Simulation summary

With r2SCAN meta-GGA, we obtain for Sr₂AlSi₂ [C2/m] a cell volume per atom of 26.2 Å³ per atom.
Calculations on interstitial N in γ-Ca2SiO4 [Pnma] with r2SCAN meta-GGA yield a ΔV on adding one N atom of 8.0 Å³ and a change in total magnetic moment of the cell on adding one N atom of 1 μ_B.
With r²SCAN+rVV10, we obtain for K₃Al₂As₃ [P2₁/m] a modulus of rigidity of 9.6 GPa, a Young's modulus (Y) of 25.4 GPa, a Poisson ratio of 0.32, a density of 3.02 g/cm3, a modulus of hydrostatic compression of 22.8 GPa and a universal anisotropic index of 6.4.
Calculations on yttrium(III) telluride (Y₂Te₃) [C2/m] with r2SCAN meta-GGA yield a r2SCAN band gap before spin-orbit correction of 0.86 eV.
With r2SCAN meta-GGA, we obtain for the (111) surface of B2 MgAu [Pm-3m] (ending in half a plane of Au over Mg) an Au surface-atom displacement along the outward normal, referenced to the slab center of -0.41 angstrom.
Calculations on Al₄P₂AsSb [Amm2] (ε_biax = -0.75% in the (001) plane) with GFN1-xTB (tight binding) yield a strain energy E_s of 0.734 meV/atom and a mean in-plane stress (negative in compression) of -0.698 GPa.
With r2SCAN meta-GGA, we obtain for TiFeCuAl [F-43m] a L* of 74, an a* coordinate in CIELAB color space of 0.00, a CIE 1976 b* coordinate of -2 and a CIELAB chroma of 2.
Calculations on ScMg₂Cu₂ [P1̄] with DFT (PBEsol) yield a Poisson's ratio (Voigt–Reuss–Hill average) of 0.327, a longitudinal acoustic velocity (polycrystalline average) of 5.072 km/s, an aggregate shear-wave velocity V_S of 2.575 km/s and a Debye temperature from elastic constants of 327.4 K.
With vdW-DF2, we obtain for AcAg₂BSe₄ [I222] a cell volume per atom of 25.6 Å³ per atom.
Calculations on tetragonal chalcocite (copper(I) sulfide) (temperature: 300) with Boltzmann equation in the hybrid HSE06 yield an average phonon linewidth as a percentage of frequency at 300 K from a BTE calculation at the HSE06 level of 9.91 %.
With r2SCAN meta-GGA, we obtain for ScMn₄Si₂ [P4₂/mnm] a calculated band gap of 0.00 eV.
With r2SCAN meta-GGA, we obtain for NbV2Au2 [I4/mmm] an interband ε_2 at 3 eV of 18 and an interband ε_2 at 5 eV of 10.
With r2SCAN meta-GGA, we obtain for GdCoAl₄Si₂ [P4/mmm] a magnetic moment per atom of 0.00 μB per atom.
With r²SCAN+rVV10 with HSE06 band edges, we obtain for Imma SiB3(100) on P42/mnm FeGa3(001) an E_v(SiB₃) - E_v(FeGa₃) of -0.75 eV and an E_c(SiB₃) - E_c(FeGa₃) of 0.52 eV.
Experimentally, Sr2CoWO6 (P21/c) has an ordered moment of 2.35 μB (powder, for Co, 4 K, neutron diffraction). Calculations on strontium cobalt tungstate (Sr₂CoWO₆) [P1̄] with r²SCAN+U yield a largest local spin moment inside an integration sphere of 2.62 μ_B.
Calculations on Al₄NPAs₂ [P4̄2m] (under biaxial strain of +2% in the (001) plane, other dimensions fixed) with GFN1-xTB (tight binding) yield a strain energy E_s of 7.291 meV/atom and a mean in-plane stress (negative in compression) of 2.935 GPa.
With r2SCAN meta-GGA, we obtain for Zr₂Zn₂Ga [C2/m] an average Bader volume of Zr of 16.5 Å³, an average Bader volume of Zn of 18.5 Å³ and an average Bader volume of Ga of 19.3 Å³.
Calculations on C₄H₄I₂ZnN₂ [Imma] (pressurized to 6 GPa) with rVV10 yield a reciprocal of the direction-averaged inverse hole effective mass of 0.423 m_0.
Calculations on amorphous Ti₀.₆Be₀.₄O₁.₁₆N₀.₂₉ on top of 4H-SiC with r2SCAN meta-GGA (remark: a learned potential made the glass) yield an insulator mass density ρ of 3.389 g/cm3 and an ε_∞ of the gate dielectric of 5.119.
Calculations on Co₅AlSi₂(001) surface [Pbam] with r2SCAN meta-GGA yield a surface energy σ of 2.21 J m-2.
With r2SCAN meta-GGA, we obtain for RbNi2S3 [R-3m] an electron effective mass of 0.55 m_0.
Calculations on V2P3O10 [P21/m] with r²SCAN+U shifted to the HSE06 gap yield a n_∞ of 1.96, an optical permittivity ε_opt of 3.85, a birefringence in the long-wavelength limit of 0.681, a Δn(589 nm) of 0.358, an energy at which direct absorption first reaches 1 per micrometre of 1.65 eV and a calculated absorption onset energy minus bandgap of 0.02 eV.
With SOGGA11-X, we obtain for Y-site La in yttrium disilicate (Y₂Si₂O₇) [P2₁/m] (1 of 8 replaced) a calculated largest gap near E_F of 9.006 eV and a calculated energy separation between the highest filled and lowest empty states of 9.006 eV.
Calculations on Cu₂ZnSnSeTe₃ [Cm] with r2SCAN meta-GGA yield an average distance from the Cu site to its 4 nearest neighbors of 2.534 angstrom.
With r²SCAN+rVV10, we obtain for La₂Ir₂Te [P6₃/mmc] a modulus of rigidity of 34.3 GPa, a Young's modulus (Y) of 92.0 GPa, a Poisson ratio of 0.34, a density of 9.59 g/cm3, a modulus of hydrostatic compression of 93.0 GPa and a universal anisotropic index of 0.50.
With r2SCAN meta-GGA, we obtain for La2RhPdZn [P21/m] a Pd 4d PDOS per atom integrated over occupied states of 9.3, a normalized first moment of the occupied Pd 4d projected density of states about E_F of -3.19 eV, a Zn 3d PDOS per atom integrated over occupied states of 10 and a normalized first moment of the occupied Zn 3d projected density of states about E_F of -7.23 eV.
With r2SCAN meta-GGA, we obtain for Zn₁₃Al₁₆ [I4̄3m] an unscreened Drude plasma frequency ħω_p of 5.66 eV, a lowest plasmon energy of 14.36 eV, a plasmonic quality factor −ε_1/ε_2 at 633 nm of 2.0, a solar absorptance α_s (opaque) of 11 %, a luminous transmittance of a 10 nm thick film of 8 % and an average interband dielectric loss factor ε″ over the 800–2500 nm band of 137.
With r²SCAN+U+rVV10 shifted to the HSE06 gap, we obtain for TlMgTiCl₆ [Cc] a refractive index n along [010] at λ = 589 nm of 1.85, a 589 nm refractive index along an indicatrix axis inclined at 9° to a of 1.86 and a RI at 589 nm (close to the ab-plane normal) of 1.88.
Calculations on In0.25Ga0.75As/In0.0625Al0.9375As on InP(001) with HSE06 with spin–orbit coupling yield an E_c(In₀.₀₆₂₅Al₀.₉₃₇₅As) - E_c(In₀.₂₅Ga₀.₇₅As) of 0.594 eV, an E_v(In₀.₂₅Ga₀.₇₅As) - E_v(In₀.₀₆₂₅Al₀.₉₃₇₅As) of 0.457 eV, a calculated E_g(In₀.₂₅Ga₀.₇₅As) of 0.609 eV and a calculated E_g(In₀.₀₆₂₅Al₀.₉₃₇₅As) of 1.660 eV.
Calculations on TmIr₃B₂(112̄1) surface [P6/mmm] (top layer half a plane of Ir, then TmIr₂B₂) with r2SCAN meta-GGA yield a mean of the two principal surface stresses (tension positive) of 4.2 N/m.
Calculations on Ba₂AuAs [R3m] with PET-OMat-S (machine-learned potential) yield a cell volume per atom of 39.4 Å³ per atom.
With r2SCAN meta-GGA, we obtain for Hf₂SnO₂(102) surface [I4/mmm] a work function φ of 3.61 eV.